Laboratory data

- Pb (cubic, Fm-3m, 4 atoms per cell, 298 K, asymmetric X-ray film method): volume of the conventional unit cell (experimental) 121.3 Å³, or 30.32 Å³ per atom
- C10H7Cl2NO (P-1, 42 atoms per cell, 290 K, diffraction): volume of the conventional unit cell (experimental) 482.5 Å³, or 11.49 Å³ per atom
- TiCl3 (α, R-3, hexagonal axes, 24 atoms per cell, X-ray diffraction): volume of the conventional unit cell (experimental) 568 Å³, or 23.67 Å³ per atom
- NaYbS2 (R-3m, hexagonal axes, 12 atoms per cell, diffraction): volume of the conventional unit cell (experimental) 264.8 Å³, or 22.07 Å³ per atom
- HgC6O3N4H12Cl2 (P-1, 56 atoms per cell, 294 K, diffraction): volume of the conventional unit cell (experimental) 602.8 Å³, or 10.76 Å³ per atom
- WS2 (C7, P63/mmc, 6 atoms per cell): volume of the conventional unit cell (experimental) 106.4 Å³, or 17.73 Å³ per atom
- N6H26MgC10O8Cl2 (P-1, Z = 1, 293 K, diffraction): volume of the conventional unit cell (experimental) 535.2 Å³, or 10.10 Å³ per atom
- ThP2O9 (Pbca, Z = 8, diffraction): volume of the conventional unit cell (experimental) 1507 Å³, or 15.70 Å³ per atom
- CuCrSe2 (rhombohedral, R3m, hexagonal axes, Z = 3): volume of the conventional unit cell (experimental) 226.7 Å³, or 18.89 Å³ per atom
- Er (hcp, P63/mmc, 2 atoms per cell, 293 K): volume of the conventional unit cell (experimental) 60.75 Å³, or 30.38 Å³ per atom
- InBiO3 (Pnma, 20 atoms per cell, diffraction): volume of the conventional unit cell (experimental) 279.7 Å³, or 13.99 Å³ per atom
- Nb3Rh (A15, Pm-3n, 8 atoms per cell): volume of the conventional unit cell (experimental) 135.6 Å³, or 16.94 Å³ per atom